Calculated properties

compound & space group & case & functional & remark & result & measured \\
\hline
Cu$_2$HgSiSeS$_2$Te & Cm & uniaxially strained by +2% along [001] & revM11 & - & calculated E$_{gap}$ 5.73 eV & - \\
strontium terbium aluminum selenide Sr$_2$TbAlSe$_5$ & Cmc2$_1$ & point defect Al$_{\mathrm{Tb}}$ & r2SCAN+rVV10 with HSE06 band edges & - & number of unpaired non-4f electrons (q = +1) 1; number of unpaired non-4f electrons (q = 0) 0.00 & - \\
Al0.25In0.75P/In0.625Al0.1875Ga0.1875As0.1875P0.8125, strained to Al0.25In0.75P (001) & - & - & HSE06 with spin–orbit coupling & - & CBO (In0.625Al0.1875Ga0.1875As0.1875P0.8125 relative to Al0.25In0.75P) -0.110 eV; VBO (Al0.25In0.75P relative to In0.625Al0.1875Ga0.1875As0.1875P0.8125) -0.150 eV; calculated energy gap of Al0.25In0.75P 1.963 eV; calculated energy gap of In$_{0.625}$Al$_{0.1875}$Ga$_{0.1875}$As$_{0.1875}$P$_{0.8125}$ 1.702 eV & - \\
titanium cobalt germanide TiCo$_2$Ge & Fm$\bar{3}$m & ε$_{biax}$ = -1% in the (110) plane & mTASK & - & N(E) within ~0.2 eV of E$_F$ 0.179 states/eV per atom; average v$_F$ 4.753 10⁵ m/s; spin polarization ratio near the Fermi energy 99.58 %; largest local magnetic moment (spin contribution) 1.287 μB & - \\
KLuS$_2$ (potassium lutetium sulfide) & R$\bar{3}$m & in the KInS$_2$ lattice & r²SCAN & without LO-TO splitting & highest optical phonon frequency at Γ 296 cm-1 & unstrained KLuS2 (R-3m): highest zone-centre phonon 287 cm⁻¹ (single crystal, 300 K, Raman) \\
Rh$_2$SiSb & P2$_1$/m & - & r²SCAN & - & interband ε$_2$ at 0.5 eV 12; interband ε$_2$ at 0.75 eV 13; interband ε$_2$ at 1 eV 20; interband ε$_2$ at 1.25 eV 22; interband ε$_2$ at 1.5 eV 23; interband ε$_2$ at 2 eV 21 & - \\
BaTiGe2O7 & C2 & - & r²SCAN & - & m$_h$* at 13° from [101] 1.4 m₀; hole eff. mass (b direction) 2.3 m₀; m$_h$* at 10° from [10$\bar{1}$] 12 m₀ & - \\
potassium barium indium fluoride KBaInF$_6$ & P$\bar{3}$1c & - & HSE06 & - & calculated E$_{gap}$ 7.49 eV & - \\
IrCu$_2$Al$_4$ intermetallic & Cmmm & - & BEEF-vdW & - & E$_f$ -0.45 eV per atom & - \\
Mg$_6$AuGa intermetallic & I4/mmm & - & r²SCAN & - & incompressibility 50 GPa & - \\
lutetium zirconium cobalt silicide LuZrCo$_2$Si$_2$ & P2$_1$/m & (101) surface & r²SCAN & - & WF 3.34 eV & - \\
Ba3ZnON2 & P4/mmm & neutral N vacancy & r2SCAN with the RPA's correction & - & RPA-corrected E$_f$(V_N) 1.17 eV & - \\
La2PdCu4Ge3 & P-4m2 & - & r²SCAN & - & free-carrier plasma frequency 3.89 eV; v$_F$,rms 5.34 ×10⁵ m/s; ρ$_{0λ}$ product 19.2 ×10⁻¹⁶ Ω m²; lowest Drude plasma frequency 2.98 eV; largest principal value of ω$_p$ 4.27 eV; ρλ product along the best axis 16.5 ×10⁻¹⁶ Ω m² & - \\
NbPdAl & I4mm & - & PBEsol & - & N(E) within ~0.2 eV of E$_F$ 0.335 states/eV per atom; average v$_F$ 5.087 10⁵ m/s; G$_{Hill}$ 85.09 GPa; VRH-averaged elastic modulus E 220.7 GPa; elastic stiffness constant C$_{11}$ 292.4 GPa; elastic stiffness constant C$_{12}$ 109.1 GPa & - \\
lanthanum vanadium nitride LaVN$_3$ & P2$_1$/c & - & r²SCAN & - & mass per unit volume 5.07 g/cm³; E$_{hull}$ (compound itself excluded from the hull) 108 meV per atom; E$_{coh}$ per atom 5.79 eV per atom & - \\
potassium plutonium vanadium bromide KPuVBr$_6$ & P$\bar{3}$1c & - & r2SCAN+U & - & magnitude of the V quadrupole coupling constant 0.238 MHz; highest nuclear quadrupole resonance frequency of vanadium 0.047 MHz; V$_{zz}$ at the Br nucleus -12.5 ×10²¹ V/m²; η$_Q$(Br) 0.46; magnitude of the Br quadrupole coupling constant 93.0 MHz; highest nuclear quadrupole resonance frequency of bromine 48.1 MHz & - \\
In$_2$GaAlSb$_3$As & P1 & ε$_{biax}$ = -1% in the (001) plane & PBEsol & - & lowest zone-centre optic mode frequency (negative when imaginary) 44.26 cm-1 & - \\
rubidium potassium neptunium bromide RbKNpBr$_6$ & P$\bar{3}$1c & - & r2SCAN+U & - & magnitude of the K quadrupole coupling constant 1.04 MHz; highest nuclear quadrupole resonance frequency of potassium 0.522 MHz; V$_{zz}$ at the Br nucleus 12.1 ×10²¹ V/m²; η$_Q$(Br) 0.30; magnitude of the Br quadrupole coupling constant 90.2 MHz; highest nuclear quadrupole resonance frequency of bromine 45.8 MHz & - \\
In3CrO6 & R-3 & - & r2SCAN+U & - & number of 5s electrons per indium atom in filled states 0.6; DOS-weighted average of E − E$_{VBM}$ over occupied In 5s states -5.26 eV; number of 5p electrons per indium atom in filled states 0.7; DOS-weighted average of E − E$_{VBM}$ over occupied In 5p states -3.56 eV; number of 3d electrons per chromium atom in filled states 4.0; DOS-weighted average of E − E$_{VBM}$ over occupied Cr 3d states -1.65 eV & - \\
Au$_2$SiTe$_4$ & I$\bar{4}$2m & - & r2SCAN+rVV10 & - & wavelength of the reflectance dip 530 nm; minimum reflectance of the dip 21 % & - \\
Si2TeSe & R-3m & - & r²SCAN & - & E$_f$ 0.23 eV per atom & - \\
Mg0.636Zn0.364Te & P63mc & random alloy & r2SCAN+rVV10 & - & cell volume per atom 31.4 A^3/atom & - \\
AgMnBr5 & P1 & - & HSE06 & - & highest Mn on-site moment magnitude within atom-centered spheres 3.92 μB; highest Ag on-site moment magnitude within atom-centered spheres 0.29 μB; highest Br on-site moment magnitude within atom-centered spheres 0.23 μB & - \\
copper gallium aluminum oxide CuGa$_4$AlO$_8$ & F$\bar{4}$3m & point defect V$_{\mathrm{O}}^{×}$ (next to 1 Cu and 3 Ga), 28 atoms/cell & PBEsol & - & N(E) within ~0.4 eV of E$_F$ 0.072 states/eV per atom & - \\